Calculated properties

Calculations on Ca2Ir3GaGe4 [P-4m2, no. 115] with r²SCAN yield an E_form of -0.6 eV per atom. With r²SCAN, we obtain for PbFe2S4 [I4/m, no. 87] a lowest optical-branch frequency at the BZ center (negative for an imaginary mode) of -57.75 cm-1. Calculations on Ba3Ir2O9 [R-3c, no. 167] with r²SCAN yield a total magnetic moment per atom of 0.0 μ_B/atom. Calculations on Sr2PtZn [P21/m, no. 11] with HSE12 yield a calculated E_gap of 0.0 eV. Calculations on GaAlO3 [R32, no. 155] with r²SCAN (remark: signs depend on the cell's orientation) yield a second-order NLO tensor element d11 of -0.42 pm/V. Calculations on ScGaAl2N4 [P4mm] (at 6 GPa) with r²SCAN (remark: without LO-TO splitting) yield a highest Γ-point phonon frequency of 792 cm-1. Calculations on Sc4Se3STe2 [C2] (+2% biaxial strain in the (010) plane) with PBEsol yield a strain energy E_s of 7.557 meV/atom and a mean in-plane normal stress in the tension-positive convention of 2.314 GPa. Calculations on the tetragonal Ti2N(110)/X1-La2SiO5(010) interface, fit 2 with r2SCAN+rVV10 with HSE06 band edges (remark: this method failed a lab check: a barrier's change between two metals on one substrate) yield an n-type Schottky barrier height of 1.60 eV and a p-type Schottky barrier height of 4.64 eV. With vdW-DF3-opt2, we obtain for PbSnS2 [Cm, no. 8] an interlayer slip barrier per unit area of 3.10 meV Å⁻². Calculations on Ba2YCoO5 [P21/c, no. 14] with r2SCAN+U yield a DOS effective mass m_d* of the conduction band of 18 m_0, a N_C (300 K) of 1.8e+21 per cm³, an energy separation to the next conduction band of the same spin of 0.00 eV, a hole effective mass m_h* of 12 m_0, a hole density-of-states effective mass of 9.8 m_0 and an effective valence band density of states (300 K) of 7.7e+20 per cm³. With r²SCAN, we obtain for Sr2PdGaN [P21/m, no. 11] a number of 4d electrons per palladium atom in filled states of 9.5, a DOS-weighted average of E − E_F over occupied Pd 4d states of -3.06 eV, a number of 4s electrons per gallium atom in filled states of 1.3, a DOS-weighted average of E − E_F over occupied Ga 4s states of -6.34 eV, a number of 4p electrons per gallium atom in filled states of 2.0 and a DOS-weighted average of E − E_F over occupied Ga 4p states of -2.74 eV. Calculations on the Tb/CdTe(110) interface with r²SCAN yield an interfacial energy of -2.03 J m-2. With r²SCAN, we obtain for the (1 1 0) Sr3Ga2P4 surface [C2/c, no. 15] (GaP-terminated, with Sr beneath) a direction-averaged surface stress (tensile positive) of 0.9 N/m. With r2SCAN+rVV10 with HSE06 band edges, we obtain for cubic BaTe(100) covered by rhombohedral IrF3(10-11) a hole barrier from IrF3 into BaTe of -0.498 eV and an electron barrier from BaTe into IrF3 of 0.689 eV. With r2SCAN with HSE06 band edges, we obtain for the O self-interstitial in Y3AlO6 [Cmc21, no. 36] a (+/2+) defect level above the top of the valence band of 0.58 eV, a (+/2+) defect level below the bottom of the conduction band of 5.49 eV, a (0/+) defect level above the top of the valence band of 0.94 eV, a (0/+) defect level below the bottom of the conduction band of 5.13 eV, a (2-/0) defect level above the top of the valence band of 2.39 eV and a (2-/0) defect level below the bottom of the conduction band of 3.69 eV. Calculations on orthorhombic Sr2Ge with r²SCAN yield a ΔE_hull of 0.0 meV/atom, a cohesion energy of 3.14 eV per atom and a mass density of 4.07 g cm⁻³. Calculations on CaAlF6 [Fm-3m] with r²SCAN yield a length of lattice vector a of 8.079 Å, a mass density of 2.281 g cm⁻³ and an average nearest-neighbor distance ⟨d_NN⟩ of 1.848 Å. Calculations on Ce incorporated on the La sublattice in LaTmO3 [Pnma, no. 62] with r2SCAN with HSE06 band edges yield a zero-phonon line energy E_ZPL for capture of an electron by the defect with charge +1 of 3.57 eV, an E_rel (e⁻ capture at q = +1) of 1.12 eV, an avg. phonon energy (e⁻ capture at q = +1) of 60 meV, a HR factor S, lower limit (e⁻ capture, charge state +1) of 18.6, a classical CC-diagram barrier to nonradiative electron trapping by a defect of charge +1 of 1.34 eV and a PL peak position for radiative electron capture by the +1 charge state of 2.45 eV. With r2SCAN-L, we obtain for TiMn2S6 [C2/m, no. 12] (at 2 GPa) a total magnetic moment per atom of 0.6 μ_B/atom. With r2SCAN+rVV10, we obtain for zincblende MgS a mass density of 2.09 g cm⁻³, a signed distance to the hull of all other phases (positive above) of 56 meV/atom and a cohesion energy of 4.08 eV per atom. In experiments on MgS (Fm-3m), the cohesive energy is 4.04 eV per atom (with the zero-point energy taken out). In experiments on MgS (cubic, Fm-3m), the density is 2.68 g/cm³ (theoretical density). With r2SCAN+rVV10, we obtain for Al2TeSeCl2 [Cm, no. 8] a CBM effective mass of 0.41 m_0. With HSE06 + SOC, we obtain for positive charge carriers (holes) in Cu2GaAlTe4 [I-4, no. 82] a peak relaxation-time-normalized power factor at 600 K with S at least 100 μV K⁻¹ in absolute value of 17 ×10¹⁰ W/(m K² s). Calculations on C4H7BrClNS2 [Cc] with PBEsol yield a hole effective mass (harmonic mean over directions) of 2.331 m_0. With HSE06, we obtain for YPS4 [P-1] a high-frequency dielectric constant ε_∞ of 4.68, a refractive index n of 2.16, a n_max − n_min of 0.290, a reflectance R (hν < E_g) of 0.135 and an α_el of 18.6 Å³ per formula unit.